DFT results

full-Heusler Co2FeAl (110)/cubic Pd3Sn (110) stack by r2SCAN+rVV10 => work per unit area to separate the interface into two free surfaces 3.72 J/m2, shortest nearest-neighbor distance across the interface 2.48 angstrom, ΔΦ (Co2FeAl relative to Pd3Sn) 0.53 eV
Y8CP3Se3 [R-3m] by r2SCAN => lightness (L*) 54, CIELAB a* -3, CIELAB yellow-blue coordinate b* -9, CIELAB chroma 9
beta-Y2Si2O7 [C2/m] by r2SCAN => average volume per atom 13.0 A^3/atom; vs measured: volume = 12.92 Å³/atom (280 K, diffraction)
BiAlS [C2/m] by r2SCAN+rVV10 => layer thickness z_max − z_min from atomic coordinates 2.83 angstrom, stacking period per layer in the parent crystal 5.88 angstrom, shortest interlayer contact distance d_min 3.89 angstrom
SrCo2(PO4)2·2H2O [C2/m] by r2SCAN+U => energy above hull (E_hull) 9 meV per atom, D_calc 3.87 g cm⁻³
Ag2Te [P212121] by r2SCAN + spin-orbit coupling (remark: The undoped crystal's own electrons and holes change the coefficient by 10 μV/K or more up to 10²⁰ per cm³ at 300 K, up to 10²⁰ at 600 K and up to 10²⁰ at 900 K, and the second set's often at heavier doping and lower temperature too. Those values, of which some even have their sign reversed, hang on the overlap, and on giving electrons and holes the same relaxation time. r2SCAN can close a real gap. HSE06 gives these bands no gap) => ratio of c-axis electrical conductivity to relaxation time at 300 K without doping 3.9 ×10¹⁸ per Ω m s, ratio of c-axis electrical conductivity to relaxation time at 600 K without doping 4.5 ×10¹⁸ per Ω m s, ratio of c-axis electrical conductivity to relaxation time at 900 K without doping 5.5 ×10¹⁸ per Ω m s
Y2NiPd [P21/m] by r2SCAN => yttrium 4d density of states at the Fermi energy per eV per yttrium atom 0.87, nickel 3d density of states at the Fermi energy per eV per nickel atom 0.30, palladium 4d density of states at the Fermi energy per eV per palladium atom 0.11
LiInSe2 [Pna21], V_Se center, Wyckoff position 4a at (0.08, 0.63, 0.38), chemical potentials most favourable to the defect by r2SCAN+rVV10 with HSE06 band edges => defect formation energy E^f for a mid-gap Fermi level 1.12 eV
InGaZnO4 [R3m], Ir_Ga center, site fraction 1/4 by r2SCAN (remark: doubtful: differences from other cells or methods may come from unequal k-meshes, smearings or other settings) => largest local spin magnetic moment μ_spin 1.115 μ_B
Ba4NiTa10O30 [C2] by r2SCAN+U => saturation magnetic polarisation J_s 0.039 T
β-Si3N4 [P63/m], O_N–Si_N complex by HSE06 => net spin magnetic moment m_s at defect charge +2 0 μ_B, net spin magnetic moment m_s at defect charge 0 0 μ_B, net spin magnetic moment m_s at defect charge -1 1 μ_B, net spin magnetic moment m_s at defect charge -2 0 μ_B
CuHg2GaTe4 [I-4] by r2SCAN+rVV10 => average volume per atom 30.5 A^3/atom